## RbTeF5 (Pnma)
r2SCAN with spin–orbit coupling results
spin-splitting energy ΔE (VB): 0.00 meV
α (VB spin splitting): 0.00 eV Å
SOC-induced conduction-band spin splitting: 0.00 meV
conduction-band spin-splitting coefficient α: 0.00 eV Å

## BaAu3Al2 (Cmcm)
r2SCAN results
volume-specific absorption cross-section σ_abs/V of a small sphere in H₂O (400–700 nm): 19 μm²/μm³
volume-specific absorption cross-section σ_abs/V of a small sphere in H₂O (700–1350 nm): 6.4 μm²/μm³

## HgBiP (R3m)
PBEsol results
E_form: 0.15 eV per atom

## BeTe (F-43m), -2.25% uniaxial strain along [110], other dimensions held
PBEsol results
lowest optical phonon frequency at Γ (imaginary shown as negative): 482.2 cm⁻¹

## chromatite (calcium chromate), C at the O position
r2SCAN with HSE06 band edges results
remark: further charges may be stable
ZPL position for electron capture by a center of charge +2: 1.92 eV
reorganisation energy λ for electron capture by a centre of charge +2: 0.68 eV
average vibrational quantum for electron capture by a centre of charge +2: 86 meV
HR factor S, lower limit (e⁻ capture, charge state +2): 7.9
classical barrier height Eb for radiationless electron capture at defect charge +2: 0.56 eV
peak emission energy Eem for electron capture at charge +2 (if radiative): 1.23 eV

## Hg2Zn3SSe4 (R3m)
PBEsol results
average volume per atom: 24.2 A^3/atom

## BaHBrCl (Pm), +1% biaxial strain in the (001) plane
sX-LDA results
calculated electronic band gap: 5.64 eV

## BaEuInNbO6 (F-43m)
r2SCAN results
average volume per atom: 14.0 A^3/atom

## calcium hydride iodide (P4/nmm), electrons as charge carriers
r2SCAN with spin–orbit coupling results
thermoelectric power at 300 K and a carrier density of 1e+18 cm⁻³: -472 μV/K
thermoelectric power at 300 K and a carrier density of 1e+19 cm⁻³: -277 μV/K
thermoelectric power at 300 K and a carrier density of 1e+20 cm⁻³: -110 μV/K
thermoelectric power at 300 K and a carrier density of 1e+21 cm⁻³: -41 μV/K

## calcium thioaluminate (Cccm)
HSE06 results
calculated electronic band gap: 4.86 eV
measured: CaAl2S4 (Fddd): band gap 4.63 eV (single crystal, 300 K, optical energy gap)

## Ca5(BO3)3F (Cm), electrons as charge carriers
HSE06 with spin–orbit coupling results
peak τ-scaled power factor σS²/τ at 300 K: 3.2 ×10¹⁰ W/(m K² s)
peak τ-scaled power factor σS²/τ at 600 K: 8.5 ×10¹⁰ W/(m K² s)
peak τ-scaled power factor σS²/τ at 900 K: 14 ×10¹⁰ W/(m K² s)

## half-Heusler FeTiTe
r2SCAN results
position of the strongest Raman peak: 268 cm⁻¹
percentage contribution of the strongest mode to the total integrated Raman intensity: 65
scattering efficiency of the strongest Raman line: 6800 ×10⁻⁹ per cm per sr
Raman scattering efficiency dS/dΩ summed over all modes: 10000 ×10⁻⁹ per cm per sr
directionally averaged high-frequency permittivity: 19.22